HSE06 predicts that BaCaBi2O4I2 in Amm2, #38 (+3% biaxial (001) strain at constant perpendicular cell length) has a computed band gap of 3.66 eV. rev-vdW-DF2 gives tungsten telluride (WTe2) in R3m, #160 (-1.5% biaxial strain parallel to (0001)) a computed band gap of 0.86 eV. As measured, WTe2 (1T' monolayer, Pmn21) has a band gap of 0.06 eV (monolayer, film, doped, ARPES). HSE06 predicts that BrF5 in Cmc21 has a computed band gap of 5.27 eV. LDA predicts that GaSbSe3 in Cc, #9 has a computed band gap of 0.85 eV. HSE06 gives InGa3PAs3 in R3m, #160 (+1% strain applied along the [1-100] axis) a computed band gap of 0.82 eV. HSE06 predicts that Ru2HfSi in Fm-3m, #225 has a computed band gap of 0.85 eV. r2SCAN predicts that Hf4Mn7Ge6 in Im-3m, #229 has a computed band gap of 0.00 eV. HSE06 predicts that Mn3BrCl7 in P3m1, #156 has a computed band gap of 0.00 eV. r2SCAN+rVV10 predicts that Na2ScGaBr6 in R3 has a computed band gap of 2.59 eV. r2SCAN-L predicts that Be2Si2PBi3 in C2 has a computed band gap of 0.49 eV. r2SCAN+rVV10 predicts that Au2BiTe in R-3m, #166 has a computed band gap of 0.00 eV. HSE06 gives Tb7CoI12 in R-3, #148 (remark: 4f levels left out) a computed band gap of 0.75 eV. r2SCAN gives lead tetraborate (PbB4O7) in Pmn21, #31 a computed band gap of 4.80 eV. PBE0-1/3 gives In2GaAlO6 in P-6m2, #187 a computed band gap of 5.02 eV. HSE06 predicts that alpha-vanadia (structure from r2SCAN with the rVV10 vdW correction) has a computed band gap of 3.25 eV. Measurements on it find a band gap of 2.3 eV. HSE06 predicts that Fe3N2 in R-3c, #167 (120° magnetically ordered state) (remark: doubtful) has a computed band gap of 0.35 eV. SCAN predicts that SnGa4S7 in Pc, #7 has a computed band gap of 2.65 eV. When it is measured, the band gap is 3.1 eV (monoclinic). HSE06 predicts that BaMgHgBi2 in P3m1 has a computed band gap of 0.00 eV. r2SCAN predicts that double perovskite Ba2MnMoO6 in Fm-3m has a computed band gap of 0.87 eV. HSE06 gives chalcopyrite magnesium germanium diphosphide (+1.5% [100]/[001] shear strain) a computed band gap of 2.09 eV. In experiments on unstrained MgGeP2 (sphalerite, F-43m), the band gap is 2.0 eV. r2SCAN gives Y2MgRh4Ga3 in P-4m2 a computed band gap of 0.00 eV. r2SCAN+SOC gives the (001) surface of Nb6Mo5Cu in Immm (13.5 Å film) a computed band gap of 0.00 eV. r2SCAN+U+rVV10 gives Fe2ICl6 in C2/c, #15 a computed band gap of 0.00 eV. HSE06 predicts that KFeSeS in C2, #5 has a computed band gap of 2.16 eV. r2SCAN predicts that CaMg(AsO4)(OH) in P212121, #19 has a computed band gap of 4.74 eV. optB88-vdW predicts that Y2W2Se9 in P-1 has a computed band gap of 0.23 eV. HSE06 gives BaB2HfO6 in R-3c a computed band gap of 6.54 eV. HSE06 predicts that SnTa2Te4 in P21/c, #14 has a computed band gap of 0.07 eV. HSE06 gives B17H17S2 in P-1, #2 a computed band gap of 3.90 eV. HSE06 predicts that BaAg6Cl12 in R-3, #148 has a computed band gap of 0.00 eV. HSE06 gives BaSr2WN4 in Pmn21 a computed band gap of 3.10 eV. rev-vdW-DF2 predicts that 3R-tungsten disulphide (ε = +3.6% along [11-20], all other strain components zero) has a computed band gap of 0.84 eV. As measured, unstrained WS2 (3R, R3m) has an optical gap of 2.07 eV.